composition & method & conventional cell volume [Å³] \\
\hline
La4Ni3O8 (I4/mmm, 30 atoms per cell, single crystal, 295 K, synchrotron single-crystal XRD) & experiment & 411.2 \\
YPd5Al2 (tetragonal ZrNi2Al5-type, I4/mmm, Z = 2, powder, X-ray diffraction) & experiment & 251.8 \\
KCuPH2O5 (P21/c, Z = 4, diffraction) & experiment & 479.7 \\
CaCu3Ti4O12 (Im-3, 40 atoms per cell, calculated from (220) peak only, X-ray powder diffraction) & experiment & 400.3 \\
Y2Fe17 (Th2Zn17 type, R-3m, hexagonal axes, 57 atoms per cell, X-ray diffraction) & experiment & 776.4 \\
Mg3BH3O6 (P63/m, 26 atoms per cell, diffraction) & experiment & 214.9 \\
AuIn2 (C1 (fluorite or antifluorite type), Fm-3m, Z = 4) & experiment & 274.6 \\
BaCu2P2H2O9 (P212121, Z = 4, 293 K, diffraction) & experiment & 732.1 \\